Calculated properties

Calculations on YMo2Al4 in #139 with r2SCAN meta-GGA yield a ħω_p of 3.53 eV, a r.m.s. Fermi speed of 4.34 ×10⁵ m/s, a resistivity–mean free path product (ρλ) of 18.2 ×10⁻¹⁶ Ω m², a plasma frequency along the direction where it is lowest of 3.32 eV, a maximum plasma energy ħω_p of 3.63 eV and a resistivity scaling figure of merit ρλ for the best axis of 16.3 ×10⁻¹⁶ Ω m².

Calculations on Fe6AlSi5 in Immm with r2SCAN meta-GGA yield a real part ε1 of the complex permittivity for 633 nm light of 13 and an ε2 at 633 nm of 15.

With LAK, we obtain for B2 zirconium cobalt in #221 an average volume per atom of 18 Å3/atom. Measurements on it find a volume of 16.09 Å³/atom (diffraction).

Calculations on NaLi6Au5 in #71 (compare: mixture) with RPBE against the same mixture relaxed again yield a RPBE energy relative to the mixture of competing phases of 14 meV/atom.

Calculations on AlBN2 in Pmc21 (-3.6% biaxial strain in the (100) plane) with DFT (PBEsol) yield a minimum optical phonon frequency ω_min at the Γ point (imaginary modes negative) of 255.9 1/cm, a lattice thermal conductivity at room temperature, averaged over x, y and z of 63.41 W/m·K and a directionally averaged lattice thermal conductivity at room temperature without isotope scattering of 64.16 W/m·K.

Calculations on CaNi2Ga in #166 with DFT (PBEsol) yield an average volume per atom of 17 Å3/atom.

With HSE06 hybrid DFT, we obtain for MgBr2·4H2O in #14 a calculated direct band gap of 5.89 eV, a bandgap calculated with spin–orbit coupling (SOC) of 5.78 eV and a calculated lowest direct energy gap with spin–orbit effects of 5.78 eV.

With r2SCAN meta-GGA, we obtain for LaAl in Cmcm a plasma energy ħω_p of 2.5 eV, a vF,rms of 0.45 ×10⁶ m/s, a total density of states at EF (spin up + spin down) of 0.31 per eV per atom, an electron-phonon coupling strength of 0.25, a transport e-ph coupling strength (λtr) of 0.24 and a phonon energy ħω where cumulative λtr(ω) reaches λtr/2 of 11 meV.

With HSE06 hybrid DFT, we obtain for an Y_Ti center in dititanium carbide in #227 (with 12.5% yttrium) a density of states N(E) averaged over approximately EF ± 0.4 eV of 0.407 states/eV per atom.

Calculations on BaIrIn in #12 with r2SCAN meta-GGA yield an average volume per atom of 29 Å3/atom.

Calculations on electrons in the conduction band of larnite (C2S) with HSE06 + SOC yield a peak relaxation-time-normalized power factor at room temperature of 2.8 ×10¹⁰ W/(m K² s), a peak relaxation-time-normalized power factor at 600 K of 7.7 ×10¹⁰ W/(m K² s) and a peak relaxation-time-normalized power factor at 900 K of 13 ×10¹⁰ W/(m K² s).

Calculations on ivsite (Na3(HSO4)(SO4)) with r2SCAN meta-GGA yield a bulk-to-shear modulus ratio of 1.98, a P-wave velocity VP of 5.21 km s⁻¹, a shear sound velocity of 2.86 km s⁻¹, an average speed of sound of 3.19 km s⁻¹, a Debye temperature θD of 406 K and a κL,min of 1.1 W/m·K.

Calculations on Sr8AuGa2 in #8 with r2SCAN meta-GGA yield a worst-axis ρ0λ of 80.3 ×10⁻¹⁶ Ω m² and a transport spin polarization of 45 %.

With r2SCAN+rVV10, we obtain for C18H6Br2Cl6N in #2 a formation energy relative to the convex hull of 283 meV/atom, a cohesive energy of 5.06 eV atom⁻¹ and a ρ of 2.07 g/cm^3.

With r2SCAN meta-GGA, we obtain for Zr3NiPt2Zn2Al in #38 a σ_abs/V for a small spherical nanoparticle in water at λ = 400–700 nm of 14 μm²/μm³ and a σ_abs/V for a small spherical nanoparticle in water at λ = 700–1350 nm of 4.6 μm²/μm³.

With PBEsol with the coupling to phonons, we obtain for Ti3Ru3AsP2 in #143 a Sommerfeld coefficient of 50.43 mJ/(mol K²).

With r2SCAN+rVV10, we obtain for a cubic HfO2 (111)/trigonal Ge2Sb2Te5 (0001) stack a separation work of 0.40 J m⁻², a minimum atom–atom distance between film and substrate of 2.91 Å and an interfacial dipole of 0.28 eV.

Calculations on Y2Pd4GaSi3 in #115 with r2SCAN meta-GGA yield a shear modulus of 46.7 GPa, an E of 126 GPa, a Poisson's ratio σ of 0.35, a ρ of 7.25 g/cm^3, a bulk modulus B of 137 GPa and an elastic anisotropy (universal index) of 0.31.

Calculations on Pd3Pt2Cu4 in #12 with r2SCAN meta-GGA yield an interband imaginary permittivity ε″ at 0.5 eV of 80, an interband imaginary permittivity ε″ at 0.75 eV of 58, an interband imaginary permittivity ε″ at 1 eV of 44, an interband imaginary permittivity ε″ at 1.25 eV of 39, an interband imaginary permittivity ε″ at 1.5 eV of 29 and an interband imaginary permittivity ε″ at 2 eV of 20.

Calculations on YB in #63 (spin-orbit: if heavy) with r2SCAN with the coupling to phonons yield an electronic heat capacity coefficient calculated with r2SCAN, after any correction for spin-orbit interaction of 4.00 mJ/(mol K²).

With r2SCAN + SOC, we obtain for In3AsSe3 in #31 (remark: The undoped crystal's own electrons and holes change the coefficient by 10 μV/K or more up to 10¹⁸ per cm³ at 600 K and up to 10¹⁹ at 900 K, and the second set's often at heavier doping and lower temperature too. Those values, of which some even have their sign reversed, hang on the gap, and on giving electrons and holes the same relaxation time. r2SCAN usually makes a gap too narrow. HSE06 gives these bands a gap of 1.01 eV) a Seebeck coefficient along a at zero doping and T = 300 K of -473 μV K⁻¹, a Seebeck coefficient along a at zero doping and T = 600 K of -208 μV K⁻¹, a Seebeck coefficient along a at zero doping and T = 900 K of -131 μV K⁻¹, an undoped thermopower at room temperature with ∇T along b of -951 μV K⁻¹, an undoped thermopower at 600 K with ∇T along b of -498 μV K⁻¹ and an undoped thermopower at 900 K with ∇T along b of -351 μV K⁻¹.

Calculations on BaIn4 in #12 with r2SCAN meta-GGA yield a mean Bader atomic volume of barium of 28.7 Å3 and a mean Bader atomic volume of indium of 30.1 Å3.

Calculations on Ba2Ag2TeSeF2 in #99 with r2SCAN meta-GGA yield a root-mean-square displacement of selenium along the c axis at 298 K of 0.125 Å, an rms displacement of Se perpendicular to c at 298 K of 0.111 Å, a root-mean-square displacement of fluorine along the c axis at 298 K of 0.123 Å and an rms displacement of F perpendicular to c at 298 K of 0.115 Å.

Calculations on LaFe2SiC in #63 with r2SCAN meta-GGA yield a volume scaling exponent of the magnetic moment of 1.36 and a bulk modulus B of 117 GPa.

With r2SCAN meta-GGA, we obtain for Li3SmSb2 in #164 a density of states at the Fermi level with spin-orbit coupling of 0.03 per eV per atom.

Calculations on VWAuPt in #47 with rev-vdW-DF2 yield a density of states N(E) averaged over approximately EF ± 0.2 eV of 0.899 states/eV per atom and an average Fermi velocity of 3.279 10⁵ m/s.

Calculations on lithium metagermanate in #36 with r2SCAN meta-GGA yield an average volume per atom of 11 Å3/atom. Experiment gives it a volume of 10.66 Å³/atom (diffraction).

With r2SCAN meta-GGA, we obtain for YScPd4Ga2 in #187 an electron occupation of the 4d subshell per yttrium atom of 1.9, a centre of gravity of the occupied Y 4d states with respect to the Fermi energy of -2.57 eV, an electron occupation of the 3d subshell per scandium atom of 1.6, a centre of gravity of the occupied Sc 3d states with respect to the Fermi energy of -2.30 eV, an electron occupation of the 4d subshell per palladium atom of 9.3 and a centre of gravity of the occupied Pd 4d states with respect to the Fermi energy of -3.48 eV.

Calculations on Zr6PtZn in #139 with r2SCAN meta-GGA yield a shortest Zr–Pt bond length of 2.91 Å, a shortest Zr–Zn bond length of 2.91 Å and a Zr–Zr nearest-neighbor distance of 3.18 Å.

Calculations on K2RhH2F8 in #14 with r2SCAN meta-GGA yield an electron occupation of the 3p subshell per potassium atom of 6.0, a K 3p-band center vs. VBM (occupied states) of -10.87 eV, an electron occupation of the 4d subshell per rhodium atom of 6.6, a Rh 4d-band center vs. VBM (occupied states) of -3.18 eV, an electron occupation of the 1s subshell per hydrogen atom of 0.3 and a H 1s-band center vs. VBM (occupied states) of -7.19 eV.

With r2SCAN+rVV10, we obtain for Rb2KTlBr4 in P2/m a formation energy relative to the convex hull of 13 meV/atom, a cohesive energy of 3.07 eV atom⁻¹, a ρ of 4.04 g/cm^3 and a formation energy per atom including spin-orbit coupling of -1.690 eV atom⁻¹.

Calculations on Ta4CoGe in #97 (without spin polarization) with r2SCAN meta-GGA yield a ρ of 14.76 g/cm^3, a cohesive energy of 7.04 eV atom⁻¹ and a D(EF) of 0.844 per eV per atom.